Calculated properties

| Compound | Space group | Case | Theory | Result | experiment |
|---|---|---|---|---|---|
| Pb₄SnS₅ | C2/m, #12 | - | PET-MAD-S 1.6 (machine-learned potential) | minimum optical phonon frequency ω_min at the Γ point (imaginary modes negative) 26.42 cm^-1 | - |
| NH₄At | Imm2, #44 | +2% (001) biaxial strain, out-of-plane dimension fixed | DFT-r2SCAN | minimum optical phonon frequency ω_min at the Γ point (imaginary modes negative) -107.7 cm^-1; average electronic part of the relative permittivity 3.014; isotropically averaged refractive index n(λ → ∞) 1.736 | - |
| TaGeSb | P4/nmm | - | DFT-PBEsol | minimum optical phonon frequency ω_min at the Γ point (imaginary modes negative) 78.45 cm^-1; e-ph resistivity at 300 K (I ∥ ab) 40.55 uOhm cm; phonon contribution to the c-axis resistivity at 300 K 68.00 uOhm cm; electron-phonon coupling constant λ 0.264; electronic mean free path at T = 300 K 7.545 nm | - |
| TiNiGe | Pnma, #62 | +1% [010] uniaxial strain | DFT-r2SCAN | minimum optical phonon frequency ω_min at the Γ point (imaginary modes negative) 107.5 cm^-1 | - |
| NaBiTi₂O₆ | Imm2, #44 | constrained to the NaBiHf₂O₆ lattice | DFT-PBEsol | minimum optical phonon frequency ω_min at the Γ point (imaginary modes negative) -28.02 cm^-1; average electronic part of the relative permittivity 5.837; isotropically averaged refractive index n(λ → ∞) 2.416 | NaBiTi2O6 (alloy, R3c): refractive index = 2.321 (film, transmission fringes) |
| Hg₃Se₂Te | P3m1, #156 | constrained to the Cd₃Se₂Te lattice | PET-OMAD-S (machine-learned potential) | minimum optical phonon frequency ω_min at the Γ point (imaginary modes negative) 11.40 cm^-1 | - |
| AlB2-type ScZn₂ | - | - | DFT-PBEsol | minimum optical phonon frequency ω_min at the Γ point (imaginary modes negative) 115.7 cm^-1 | - |
| TiIrRhPt | Pmmm, #47 | -1.5% [100] uniaxial strain | PET-OMAD-S (machine-learned potential) | minimum optical phonon frequency ω_min at the Γ point (imaginary modes negative) 124.6 cm^-1 | - |
| TaNbCo₃Cu | R3m, #160 | (0001) biaxial strain, ε = +3% | SG4 | minimum optical phonon frequency ω_min at the Γ point (imaginary modes negative) -78.16 cm^-1 | - |
| InGa₂BSb₄ | Pm, #6 | (001) biaxial strain, ε = +2% | DFT-r2SCAN | minimum optical phonon frequency ω_min at the Γ point (imaginary modes negative) 39.56 cm^-1 | - |
| VTiSi₂C₄ | P3m1, #156 | - | MACE-MPA-0 (machine-learned potential) | minimum optical phonon frequency ω_min at the Γ point (imaginary modes negative) 87.42 cm^-1 | - |
| Cs₂PdS₂ | Immm, #71 | - | DFT-PBEsol | minimum optical phonon frequency ω_min at the Γ point (imaginary modes negative) 47.50 cm^-1; average electronic part of the relative permittivity 6.165; directionally averaged lattice thermal conductivity κ_L at 300 K 3.037 W/m-K; κ_l,avg (300 K, no isotope scattering) 3.062 W/m-K; isotropically averaged refractive index n(λ → ∞) 2.483 | - |
| InB₄N₅ | I-4m2, #119 | - | SG4 | minimum optical phonon frequency ω_min at the Γ point (imaginary modes negative) 126.5 cm^-1 | - |
| Ag₄CuAu₃Bi₄ | I-42m, #121 | constrained to the Ag₄CuAu₃Sb₄ lattice | MACE-MPA-0 (machine-learned potential) | minimum optical phonon frequency ω_min at the Γ point (imaginary modes negative) 13.64 cm^-1 | - |
| Mg₅ScPd₃Zn₃ | Imm2, #44 | - | DFT-PBEsol | minimum optical phonon frequency ω_min at the Γ point (imaginary modes negative) 10.77 cm^-1 | - |
| Hf2Cr3Mn | R-3m | +3.6% uniaxial strain along [11-20] | DFT-HSE06 | minimum optical phonon frequency ω_min at the Γ point (imaginary modes negative) 152.8 cm^-1 | - |